DFT results

formula  symmetry  case  method  γ [mJ/(mol K²)]  experimental value
iron diboride (FeB2)  #191  at the lattice parameters of AlB2  PBEsol+DMFT  24.561  -
SrNi2Ga2  Fddd  -  PBEsol+DMFT  7.015  -
CaMnRhP2  #119  -  PBEsol+DMFT  6.580  -
RhNi3Cu4  #139  under 20 GPa pressure  PBEsol+DMFT  57.280  -
NiAgAl2  #160  -  PBEsol+DMFT  4.320  -
LaNiO3  Imma  +1.5% shear strain between [010] and [001]  PBEsol+DMFT  8.870  LaNiO3 (R-3c): Sommerfeld coefficient = 11.7 mJ/(mol K²) (on a single crystal)
FeV2S6  C2/m  +1% uniaxial strain along [010]  PBEsol+DMFT  9.198  -
MgLuNi4  #216  -  PBEsol+DMFT  14.184  -
NbCo6Ti5  Cmmm  at 8 GPa  PBEsol+DMFT  69.26  -
Ta2NbGa2  #127  -  PBEsol+DMFT  4.240  -
SrNi2Sn2  #139  -  PBEsol+DMFT  9.490  -
IrPdPtAgO6  R3  -  PBEsol+DMFT  19.85  -
Pt2CoAl3  P4/mmm  -  PBEsol+DMFT  9.756  -
Sc3CoRh2Pt6  #12  (001) in-plane biaxial strain of -3.6%, no out-of-plane cell relaxation  PBEsol+DMFT  40.08  -
VWTa2C4  R-3m  -  PBEsol+DMFT  7.248  -
MnCr  #129  -  PBEsol+DMFT  9.136  -
A15 V3Sn  Pm-3n  -  PBEsol+DMFT  20.736  -
Sc3Fe2RuSi3  #38  -  PBEsol+DMFT  17.604  -
RuIrNi4Al2C  P4/mmm  -  PBEsol+DMFT  17.721  -
LiMoPO  #51  (100) in-plane biaxial strain of +2.4%, no out-of-plane cell relaxation  PBEsol+DMFT  11.764  -
Mn4Fe3CoAl4  I4mm  -  PBEsol+DMFT  157.0  -
MgSc2Fe  #123  (001) in-plane biaxial strain of -2%  PBEsol+DMFT  5.324  -
TiPd2Zn3  #99  (110) face, 4.5 Å thick  PBEsol+DMFT  21.426  -
C15 HfCo2  -  -  PBEsol+DMFT  16.680  -